r²SCAN predicts that the (011) surface of W2N3 [Cm] has a surface energy σ of 2.40 J m-2.
r²SCAN predicts that CuTbSi [P63/mmc, #194] has an unscreened intraband plasma energy of 2.89 eV, a lowest unscreened intraband plasma energy over electric-field directions of 2.00 eV, an energy of the lowest-lying plasmon of 15.16 eV, a localised surface plasmon Q factor (−ε1/ε2) for 633 nm light of 0.57, an absorptance averaged over the solar spectrum in the opaque limit of 46 % and a visible light transmission (VLT) through a 10 nm film of 45 %.
r²SCAN predicts that Ni2AgGa2 [P4/mbm] has a DOS at EF of 0.44 per eV per atom.
r2SCAN with HSE06 band edges predicts that interstitial H in PdSO4 [C2/c] has a zero-phonon line for hole capture in charge state 0 of 1.96 eV and a Franck–Condon shift for hole capture at charge 0 of 1.39 eV.
r2SCAN+rVV10 with HSE06 band edges predicts that interstitial Co in 2H-WS2 [P63/mmc] (in the growth that favours it most) has a formation energy (charge +2, Fermi level at VBM) of 1.20 eV, a formation energy (charge +1, Fermi level at VBM) of 0.93 eV, a formation energy (charge 0, Fermi level at VBM) of 1.52 eV and a formation energy (charge -1, Fermi level at VBM) of 2.41 eV.
r²SCAN gives NiCo [P-3m1, #164] a modulus of rigidity of 107 GPa and a Young's modulus of 276 GPa. Measurements on NiCo (fcc, Fm-3m) find a shear modulus of 69.6 GPa and a Young's modulus of 183.4 GPa (tensile test).
r²SCAN gives Mo4AlS8 [R3m, #160] a NN Al–S separation of 2.27 angstrom and a NN Mo–S separation of 2.33 angstrom.
r²SCAN gives PdFe2 [P4/nmm, #129] a theoretical density of 9.27 g/cc, a decomposition energy (negative if stable) of -4 meV/atom, an E_coh per atom of 4.57 eV per atom and an electronic density of states at the Fermi level N(EF) of 0.52 per eV per atom.
r2SCAN+U gives CuCo2F9 [C2] a b-axis electron effective mass of 1.1 mₑ and a conduction-band effective mass along a of 1.4 mₑ.
r²SCAN predicts that YAu2GaAl [P4/nmm] has a number of 4p electrons per gallium atom in filled states of 2.4, an EF-referenced center of mass of the occupied Ga 4p partial DOS of -3.58 eV, a number of 3p electrons per aluminum atom in filled states of 2.5 and an EF-referenced center of mass of the occupied Al 3p partial DOS of -3.36 eV.
r2SCAN and HSE06 gives copper molybdate [P-1, #2] a static dielectric constant of 10.2.
r²SCAN predicts that Al3InAs2Sb2 [R3m, #160] has a lowest zone-center optical phonon frequency (negative if imaginary) of 42.35 cm-1.
r2SCAN+rVV10 predicts that livingstonite (HgSb4S8) has a b-axis electron effective mass of 0.26 mₑ, an electron effective mass at 6° from [101] of 0.43 mₑ and an effective mass of electrons at an angle of 20° to the crystallographic a axis of 1.2 mₑ.
r2SCAN+U gives Ta2Mn4O9 [Cc, #9] a compression modulus of 163 GPa. As measured, Ta2Mn4O9 (P-3c1) has a bulk modulus of 153.3 GPa (powder, high-pressure synchrotron XRD).
r2SCAN+U+rVV10 predicts that RbCuBr3 [I4/mmm] has a CIE 1976 lightness of 52, an a* (CIELAB colour) of -9, a CIE 1976 b* coordinate of 31 and a chroma C* of 32.
GGA-PBEsol predicts that Co2CaP2 [I4/mmm, #139] has a lowest zone-center optical phonon frequency (negative if imaginary) of 202.8 cm-1.
r²SCAN predicts that Ga9Co2Ca [P6/mmm, #191] has a mean imaginary dielectric constant ε₂ due to interband transitions at wavelengths of 800 to 2500 nm of 25.
HSE gives NiRb2Br5 [I4mm, #107] a largest atomic spin magnetic moment of 1.146 μB.
GGA-PBEsol gives ordered Mg0.8Zn0.2O [Immm, #71] (under an applied pressure of 6 GPa) a lowest zone-center optical phonon frequency (negative if imaginary) of 152.1 cm-1, an orientation-averaged phonon thermal conductivity at room temperature of 24.44 W/mK and an average κL at room temperature (isotopically pure) of 25.66 W/mK.
r²SCAN predicts that Ru3Zr2Sc [P-3m1, #164] has an average partial charge on scandium by Bader partitioning of 1.53 e, an average partial charge on zirconium by Bader partitioning of 1.54 e and an average partial charge on ruthenium by Bader partitioning of -1.54 e.
mTASK gives Al6GaSb7 [I-4m2, #119] a conduction-band effective mass of 0.25 mₑ.
r2SCAN+rVV10 gives BiCa [C2/m, #12] an average Bader volume of Ca of 15.8 Å³ and an average Bader volume of Bi of 47.2 Å³.
r²SCAN predicts that paracelsian (barium aluminosilicate) (remark: without LO-TO splitting) has a highest optical phonon frequency at Γ of 1092 cm-1.
r²SCAN predicts that Ni15Mn4Nb [P4/mmm, #123] has a Fermi-level DOS projected onto Nb 4d orbitals (per eV per Nb atom) of 0.40, a Fermi-level DOS projected onto Mn 3d orbitals (per eV per Mn atom) of 0.14 and a Fermi-level DOS projected onto Ni 3d orbitals (per eV per Ni atom) of 0.47.